Simulation summary

According to r2SCAN, CrP2O8 in No. 15 has an electrons per atom (filled shells, Cr 3d) of 3.9, a band centre from the valence band top (filled shells, Cr 3d) of -3.33 eV, an electrons per atom (filled shells, P 3p) of 1.0, a band centre from the valence band top (filled shells, P 3p) of -5.86 eV, an electrons per atom (filled shells, O 2p) of 4.8 and a band centre from the valence band top (filled shells, O 2p) of -3.77 eV.
At the r2SCAN level, Tb2B in No. 166 shows a density of states within about 0.2 eV of the Fermi level of 1.520 states/eV per atom, a mean Fermi velocity of 1.541 10⁵ m/s, a spin polarisation near the Fermi level of -26.63 % and a largest spin moment on one atom of 6.036 μB.
According to r2SCAN, Sm2(CN2)3 in No. 12 has a bulk modulus of 104 GPa.
At the HSE06 level, Y2ZnIn in No. 225 shows a lowest optical phonon at the zone centre (negative if imaginary) of 115.2 cm⁻¹.
According to r2SCAN shifted to the HSE06 gap, RuSbAs in No. 14 has a computed onset above band gap of 0.47 eV, an onset of direct absorption at 10 per μm of 1.47 eV, a direct absorption at 589 nm of 22 per μm and an efficiency of an ideal solar cell 0.5 μm thick by direct absorption of 16.4 %.
At the r2SCAN level, LiMo2SbO8 in No. 15 shows a computed band gap of 2.09 eV.
At the HSE06 level, RbGeSbBr6 in P312 shows a computed least direct gap of 3.48 eV, a computed band gap with spin-orbit coupling of 3.23 eV and a computed least direct gap with spin-orbit coupling of 3.32 eV.
At the HISS level, Cu5Si in No. 189 shows a lowest optical phonon at the zone centre (negative if imaginary) of 110.3 cm⁻¹.
Experimentally, Ce(SO4)2(H2O)4 (phase not stated) has a refractive index of 1.784 (at 589 nm, greatest principal value). According to r2SCAN and r2SCAN+rVV10, α-Ce(SO4)2·4H2O has an electronic permittivity of 3.59, an ionic permittivity of 7.37, a refractive index of 1.89, a birefringence of 0.293, a reflectance below the gap of 0.095 and an electronic polarisability of 24.8 Å³ per formula unit.
At the r2SCAN, for the best-conducting or the mean polarisation level, Zr2Pd2Au in No. 63 (remark: above a zero of ε1 at 1.56 eV that is too damped to count) shows an energy of the lowest plasmon for the best-conducting or the mean polarisation of 11.86 eV.
In experiments on MnS (F-43m), the volume is 21.95 Å³/atom (diffraction). According to BLYP, gamma-MnS in P63mc (spins parallel) has a volume of 23.7 Å³ per atom.
According to MACE-MPA-0+D3(BJ) (machine-learned potential), Na2Al2OSe3 in C2 has a bulk modulus of 39 GPa.
According to SOGGA, WPd6Au2 in No. 12 has a density of states within about 0.2 eV of the Fermi level of 0.801 states/eV per atom.
According to r2SCAN+rVV10, Sr2CaBiN in No. 123 (at 300 K) has a cubic forces at classical thermal displacements percent of harmonic of 16, a four phonon percent of heat carrying phonons scattering of 13 and a tunnelling percent of conductivity of 4.
At the r2SCAN with HSE06 band edges level, the point defect O_i in GeAt4O12 in No. 2 (in equilibrium with the phases into which the crystal would decompose) shows a formation energy with Fermi level at valence band top (charge 0) of 1.67 eV, a formation energy with Fermi level at valence band top (charge -1) of 3.64 eV and a formation energy with Fermi level at valence band top (charge -2) of 4.97 eV.
At the r2SCAN level, LaY3Al8 in No. 160 shows a nearest neighbours (Al–Al) of 2.77 Å, a nearest neighbours (Y–Al) of 3.25 Å and a nearest neighbours (La–Al) of 3.29 Å.
According to r2SCAN with HSE06 band edges, the point defect Rh_Sb in Ba4RhSbO8 in No. 65 (remark: further charges may be stable) has a relaxation energy (hole capture at charge -1) of 0.34 eV.
At the r2SCAN+rVV10 level, amorphous germanium-antimony-tellurium (25 at.% Ge, 38 at.% Sb and 37 at.% Te) (remark: a learned potential made the glass; this method failed its lab check; its conductivities tend to be low) shows a Allen-Feldman thermal conductivity at 300 K of 0.158 W/(m K) and a thermal diffusivity at 300 K of 0.125 mm²/s.
At the r2SCAN+rVV10 level, AuIn5Te8 in No. 5 (at 300 K) shows a lattice thermal conductivity of 0.90 W/(m K), an isotopically pure lattice thermal conductivity of 0.90 W/(m K), a lattice thermal conductivity in 100 nm grains of 0.63 W/(m K), a lattice thermal diffusivity of 0.78 mm²/s, an isochoric heat capacity of 1.16 MJ/(m³ K) and a heat capacity weighted anharmonic linewidth percent of frequency of 2.3.
According to PBEsol, C substituting for N (site 4 of 4) in Ta7NbN4 in P3m1 (1 in 16) has a substitution energy of 0.67 eV.
According to HSE06, Na3GdBr6 in P21/c has a computed least direct gap of 5.28 eV.
At the r2SCAN+rVV10 level, NiPSe3 in R-3 shows a bulk over shear modulus of 1.63, a longitudinal sound speed of 3.58 km/s, a transverse sound speed of 2.08 km/s, a mean sound speed of 2.30 km/s, a Debye temperature of 247 K and a minimum lattice thermal conductivity of 0.56 W/(m K).
At the r2SCAN level, SrC2 in Immm shows an electron mass (along c) of 0.42 m_e, an electron mass (along b) of 0.87 m_e and an electron mass (along a) of 1.2 m_e.
According to HSE06, the (110) surface of ZnBe3O4 in I-42m (ending in O over 2 Be, from the bulk band edges) has a surface ionization energy of 8.30 eV.